{"compound": "Tl2CoMnCl6", "space_group": "P-1", "method": "r²SCAN+U", "other spins edge below the valence band top [eV]": 0.20, "other spins edge above the conduction band bottom [eV]": 1.38}
{"compound": "ZrRu₆P₄", "space_group": "P6̄m2", "method": "DFT (r2SCAN)", "unscreened plasma energy of free electrons [eV]": 2.84, "least unscreened plasma energy over polarisations [eV]": 2.12, "lowest plasmon [eV]": 23.37, "sunlight absorbed by an opaque piece [%]": 45, "daylight through a 10 nm film [%]": 17, "width of hyperbolic range [eV]": 0.00}
{"compound": "Sr₃Zn₇Ga₄", "space_group": "C2/m", "method": "DFT (r2SCAN)", "resistivity times mean free path along worst axis [×10⁻¹⁶ Ω m²]": 23.1}
{"compound": "TaVBr₆", "space_group": "P3̄1m", "method": "r²SCAN+U+rVV10", "quadrupole coupling size (V) [MHz]": 0.838, "highest NQR line (V) [MHz]": 0.180, "field gradient Vzz (Br) [×10²¹ V/m²]": 16.0, "field gradient's asymmetry (Br)": 0.93, "quadrupole coupling size (Br) [MHz]": 120, "highest NQR line (Br) [MHz]": 68.0}
{"compound": "Ga₄Al₂P₃As₃", "space_group": "P4̄m2", "method": "r²SCAN+D4", "energy of formation [eV per atom]": -0.54}
{"compound": "CaRhSn5", "space_group": "P4/mmm", "method": "DFT (r2SCAN)", "states at Fermi level with spin-orbit coupling [per eV per atom]": 0.31}
{"compound": "BiSiTe3", "space_group": "P-31m", "method": "r²SCAN+rVV10", "energy above hull [meV/atom]": 0.0, "cohesive energy [eV/atom]": 3.19, "density [g/cm³]": 6.12, "formation energy with spin-orbit coupling [eV/atom]": -0.174}
{"compound": "Ba₂InTe₄", "space_group": "P2₁/m", "method": "HISS", "calculated band gap [eV]": 0.00}
{"compound": "Zn5Se4S", "space_group": "P3m1", "method": "r²SCAN shifted to the HSE06 gap", "refractive index at 589 nm (across c)": 2.55, "refractive index at 589 nm (along c)": 2.57}
{"compound": "Ru2Ir", "space_group": "Cmcm", "method": "DFT (r2SCAN)", "shear modulus [GPa]": 196, "Young's modulus [GPa]": 496}
{"compound": "ilmenite NiTiO3", "space_group": "R-3", "system": "-2% uniaxial strain along [0001]", "observed": "unstrained NiTiO3 (R-3): volume 10.11 Å³/atom (diffraction)", "method": "DFT-PBEsol", "volume [Å³ per atom]": 9.7}
{"compound": "amorphous SiSnO₄/Ga₂AsSb interface", "method": "DFT (r2SCAN)", "remark": "a learned potential made the glass; this method failed its lab check", "insulator density [g/cm³]": 3.737, "insulator's optical permittivity": 2.690}